perovskite neodymium orthochromite by r²SCAN → density 7.05 g/cm³, energy above competing phases -115 meV/atom [experimental value: density = 7.088 g/cm³ (perovskite, from unit-cell volume)]
Li2ZnHfO4 (space group P2/c) by r²SCAN → density 6.75 g/cm³, energy above competing phases 43 meV/atom, cohesive energy 5.41 eV/atom
SrPtS (space group Cmc21) by r²SCAN → density 7.07 g/cm³, energy above competing phases 277 meV/atom, cohesive energy 4.84 eV/atom
lutetium oxide bromide (LuOBr) (space group P4/nmm, #129) by r²SCAN+D4 → density 7.59 g/cm³, energy above competing phases 16 meV/atom
TiFeSb (space group P4/nmm, #129) by r²SCAN+rVV10 → density 7.14 g/cm³, energy above competing phases 46 meV/atom, cohesive energy 4.55 eV/atom, states at Fermi level 0.44 per eV per atom
DyAu6In (space group Pmmn) by PBE → density 15.45 g/cm³, energy above competing phases 19 meV/atom, states at Fermi level 0.41 per eV per atom
TlBOF$_2$ (space group Pnma, #62) by PBE → density 5.72 g/cm³, energy above competing phases 23 meV/atom, cohesive energy 5.05 eV/atom
Hg3Au2S4 (space group Pban) by r²SCAN → density 7.88 g/cm³, cohesive energy 2.39 eV/atom
YThAu2 (space group Amm2) by r²SCAN → density 11.76 g/cm³, cohesive energy 5.05 eV/atom, states at Fermi level 0.66 per eV per atom
Th$_2$RuSi$_3$ (space group Fmmm, #69) by r²SCAN → density 8.72 g/cm³, energy above competing phases -28 meV/atom, cohesive energy 6.22 eV/atom, states at Fermi level 0.50 per eV per atom
silicon(IV) sulfide (SiS$_2$) (space group P4$_2$/nmc, #137) by r²SCAN+rVV10 → density 2.45 g/cm³, energy above competing phases 56 meV/atom, cohesive energy 4.35 eV/atom [experimental value: SiS2 (Ibam): cohesive energy = 4.21 eV per atom (heats of formation); SiS2 (orthorhombic, Ibam): density = 2.02 g/cm³]
Hg3AlOF7 (space group Cm) by r²SCAN+D4 → density 7.80 g/cm³
Ti$_3$As$_2$Te$_2$ (space group R$\bar{3}$m, #166) by rev-vdW-DF2 → density 6.14 g/cm³, states at Fermi level 0.56 per eV per atom
AsCl5 (space group P-43m) by r²SCAN+D4 → density 2.21 g/cm³, energy above competing phases 55 meV/atom
Ga$_2$AsSeBr (space group Cmc2$_1$, #36) by rev-vdW-DF2 → density 4.71 g/cm³, energy above competing phases 16 meV/atom
KSc$_3$O$_5$ (space group R32, #155) by PBE → density 3.44 g/cm³, energy above competing phases 43 meV/atom, cohesive energy 6.35 eV/atom
Na3LiH4 (space group Pm-3m) by PBEsol → density 1.331 g/cm³, mean distance to the nearest neighbour 2.318 Å, lattice constant a 4.637 Å, mean distance from Li to its 6 nearest neighbours 2.318 Å, mean distance from Na to its 6 nearest neighbours 2.318 Å
CuSe2 (space group Pnnm) by PBEsol → density 6.501 g/cm³, mean distance to the nearest neighbour 2.415 Å, lattice constant a 4.985 Å, lattice constant b 6.100 Å, lattice constant c 3.721 Å, mean distance from the Cu site to its 6 nearest neighbours 2.523 Å [experimental value: a = 5.023, b = 6.196, c = 3.747 Å (diffraction, on the paper's own axes)]
TlBiCl$_2$F$_2$ (space group R$\bar{3}$m, #166) by r²SCAN → density 6.04 g/cm³, energy above competing phases 54 meV/atom, cohesive energy 3.24 eV/atom
Li4SrCaSi2 (space group R-3m) by r²SCAN+rVV10 → density 2.36 g/cm³, cohesive energy 2.88 eV/atom, states at Fermi level 0.011 per eV per atom
LiPb$_2$NdS$_4$ (space group Cmmm, #65) by r²SCAN+rVV10 → density 5.85 g/cm³, energy above competing phases 39 meV/atom
Cs2AgPCl6 (space group Fm-3m) by r²SCAN → density 3.754 g/cm³, mean distance to the nearest neighbour 2.706 Å, lattice constant a 10.30 Å, mean distance from the P site to its 6 nearest neighbours 2.437 Å
NaPbLaO$_4$ (space group Pmc2$_1$, #26) by r²SCAN → density 6.95 g/cm³, cohesive energy 4.88 eV/atom
NaFe(BF$_4$)F$_2$ (space group P2/c, #13) by r²SCAN → density 2.49 g/cm³, cohesive energy 4.74 eV/atom